Pd2Mo3N (#213) was studied in r²SCAN, where its mean atomic volume equals 13.2 Å3/atom. In the lab, it shows a volume of 13.20 Å³/atom (diffraction).
Within r²SCAN, PtCaSr2Ba (#123) is found to have a bare conduction-electron plasma energy E_p of 2.82 eV, a minimum unscreened ħω_p over polarizations of 2.76 eV, a lowest volume plasmon energy E_p of 6.35 eV, a −ε′/ε″ (633 nm) of 1.1, a solar absorptivity of the opaque material of 42 % and a daylight transmittance of a 10 nm film of 61 %.
Pd8GeSb2 (#12) was studied in r²SCAN, where its number of electrons in occupied 5s states per Sb atom equals 1.5, its Sb 5s-band center vs. E_F (occupied states) equals -10.37 eV, its number of electrons in occupied 5p states per Sb atom equals 3.2 and its Sb 5p-band center vs. E_F (occupied states) equals -4.53 eV.
the CoBa2O4(100) surface (#62) (O (out of BaO) termination above Ba (out of BaO) and Ba, from the bulk band edges) was studied in HSE, where its surface EA equals 1.55 eV.
Holes in Ca4O3F2 (#12) was studied in HSE06 + SOC, where its thermoelectric power at 300 K and a carrier density of 1e+18 cm⁻³ equals 668 μV K⁻¹, its thermoelectric power at 300 K and a carrier density of 1e+19 cm⁻³ equals 470 μV K⁻¹, its thermoelectric power at 300 K and a carrier density of 1e+20 cm⁻³ equals 276 μV K⁻¹ and its thermoelectric power at 300 K and a carrier density of 1e+21 cm⁻³ equals 119 μV K⁻¹.
C (Fd-3m) (+2.25% shear strain between [001] and [110]) was studied in GFN1-xTB (tight binding), where its frequency of the lowest Γ-point optical mode (negative values denote imaginary frequencies) equals 1297 cm^-1.
zinc blende copper(I) bromide was studied in r2SCAN-L, where its magnetic moment per atom equals 0.00 μ_B/atom.
RuCs2Cl5Br (#107) (-0.75% uniaxial strain parallel to [100]) was studied in PBEsol+DMFT, where its max. long-lived d moment (PM state) equals 1.750 μ_B and its largest instantaneous d-shell magnetic moment equals 2.132 μ_B.